Calculated properties

The (010) surface of KCl2 [C2/m] (8.7 Å film) was studied in HLE17, where its calculated lowest direct bandgap equals 2.148 eV.

ordered Ba0.25Sr0.5Ca0.25Se [P2/m] (on the lattice of BaSr2CaTe4) was studied in HSE06, where its calculated lowest direct bandgap equals 2.926 eV.

Ba2CdN2 [I4/mmm] was studied in HSE06@PBE, where its calculated lowest direct bandgap equals 1.214 eV.

Within HSE06, ordered RbAgSe0.5Te0.5 [P-6m2] is found to have a calculated lowest direct bandgap of 0.748 eV and an orientationally averaged effective hole mass (harmonic average) of 0.226 m_e.

Within B1WC, ordered BBr0.5I2.5 [Pm] (at 2 GPa) is found to have a calculated lowest direct bandgap of 3.506 eV.

Hf3S5Se [Cm] was studied in LDA, where its calculated lowest direct bandgap equals 0.879 eV. In experiments on Hf3S5Se (alloy, P-3m1), the band gap is 1.73 eV (300 K, optical absorption edge).

Within r²SCAN+rVV10, KInBiH [P3m1] is found to have a calculated lowest direct bandgap of 0.368 eV.

SnSeO5 [C2/c] (at 3 GPa) was studied in HSE06, where its calculated lowest direct bandgap equals 3.801 eV and its median of the optical transition energies equals 11.07 eV.